We ran r2SCAN+U+rVV10 on Cs3Co2Cl8 (space group R-3m) and found that its volume is 31.5 Å³/atom.
We ran r2SCAN+rVV10 on Sr2Zn2Sb3 (space group C2/m) and found that its volume is 28.5 Å³/atom.
When FeB (Pnma) is measured, the volume is 8.23 Å³/atom (300 K, diffraction). We ran r²SCAN on B27 FeB and found that its volume is 8.1 Å³/atom.
In the lab, CuFeO2 (R-3m) shows a volume of 11.41 Å³/atom (diffraction). We ran r2SCAN+U on delafossite CuFeO2 (space group R-3m) and found that its volume is 11.4 Å³/atom.
When Mn3Zn2Ge5 (space group Cmcm) is calculated with r²SCAN, the volume is 17.3 Å³/atom.
We ran PET-OMAD-S (machine-learned potential) on MgZrTe2 (space group P6_3/mmc) (P = 0.5 GPa) and found that its volume is 24.2 Å³/atom.
We ran PBEsol on HfZr2O (space group Cmmm) and found that its volume is 17.0 Å³/atom.
In experiments on Ga (Cmcm), the volume is 18.63 Å³/atom (220 K, diffraction). We ran r2SCAN+rVV10 on Ga (space group R-3m) (nonmagnetic calculation) and found that its volume is 21.4 Å³/atom.